First-principles data

compound & symmetry & system & method & remark & result & expt. \\
\hline
tetragonal ordered Sr$_{0.75}$Ca$_{0.25}$FeO$_3$ & No. 123 & - & DFT-HSE06 & - & maximum magnitude of the atomic-sphere moment μ(Fe) 3.51 μ_B & - \\
F-43m GaP(110) on P21/m HfSe3(001) & - & - & r2SCAN+rVV10 with HSE06 band edges & - & barrier height for holes going from GaP to HfSe$_3$ 0.58 eV; barrier height for electrons going from HfSe$_3$ to GaP 1.96 eV & - \\
orthorhombic SrCaRhAgN & No. 47 & - & BEEF-vdW & - & Debye temperature from elastic constants 295.4 K & - \\
orthorhombic Eu$_2$Pb & No. 62 & - & DFT-HSE06 & - & calculated bandgap energy 0.00 eV & - \\
monoclinic CuInMo$_2$O$_8$ & No. 15 & - & r2SCAN with spin–orbit coupling & The undoped crystal's own electrons and holes change the coefficient by 10 μV/K or more up to 10¹⁹ per cm³ at 600 K and up to 10²⁰ at 900 K, and the second set's often at heavier doping and lower temperature too. Those values, of which some even have their sign reversed, hang on the gap, and on giving electrons and holes the same relaxation time. r2SCAN usually makes a gap too narrow. HSE06 gives these bands a gap of 1.18 eV & σ/τ at zero doping and T = 300 K 0.00021 ×10¹⁸ per Ω m s; σ/τ at zero doping and T = 600 K 0.079 ×10¹⁸ per Ω m s; σ/τ at zero doping and T = 900 K 0.63 ×10¹⁸ per Ω m s & - \\
InSb/In$_x$Al$_{1-x}$Sb (x = 0.875) heterojunction grown on InSb(110) & - & - & HSE06 with spin–orbit coupling & - & barrier height for electrons going from InSb to In$_{0.875}$Al$_{0.125}$Sb 0.102 eV; barrier height for holes going from InSb to In$_{0.875}$Al$_{0.125}$Sb 0.037 eV; calculated energy gap of InSb 0.077 eV; calculated energy gap of In$_{0.875}$Al$_{0.125}$Sb 0.216 eV & - \\
tetragonal LiYNiF$_6$ & No. 102 & - & r2SCAN+U & - & formation energy per atom -3.40 eV per atom & - \\
rhombohedral Mg$_3$IrO$_6$ & No. 148 & - & DFT-r2SCAN & - & stiffness matrix element C$_{15}$ 18.1 GPa & - \\
CrSbSe3 & P21/m & - & DFT-HSE06 & - & calculated minimum direct band gap 0.63 eV; calculated band-gap energy (incl. SOC) 0.40 eV & CrSbSe3 (Pnma): band gap 0.7 eV (polycrystal, resistivity against temperature) \\
orthorhombic ordered GeTe$_{0.5}$S$_{1.5}$ & No. 35 & - & r2SCAN+rVV10 & - & formation energy per atom -0.24 eV per atom & - \\
orthorhombic BH$_3$Se & No. 26 & - & DFT-r2SCAN & - & non-SOC r2SCAN band gap 4.76 eV & - \\
monoclinic Cs$_{24}$Pr$_7$LuO$_{24}$ & No. 8 & - & r2SCAN0 & 4f levels left out & calculated bandgap energy 4.16 eV & - \\
rhombohedral BiMgF$_6$ & No. 148 & - & DFT-r2SCAN & - & bulk modulus B 22 GPa & - \\
Sr3Ga4O9 & P-1 & - & DFT-r2SCAN & - & formation energy per atom -2.55 eV per atom & - \\
tetragonal LaIrGe(001) surface & No. 109 & terminated by La over Ge & DFT-r2SCAN & - & work function φ 2.24 eV & - \\
monoclinic Nb$_6$W$_2$Mo & No. 12 & - & DFT-r2SCAN & - & EFG V$_{zz}$ (W) 3.40 ×10²¹ V/m²; η$_Q$(W) 0.33; EFG V$_{zz}$ (Mo) -3.86 ×10²¹ V/m²; η$_Q$(Mo) 0.45; modulus of the molybdenum nuclear quadrupole coupling e²Qq/h 2.05 MHz; highest-frequency Mo NQR line 0.595 MHz & - \\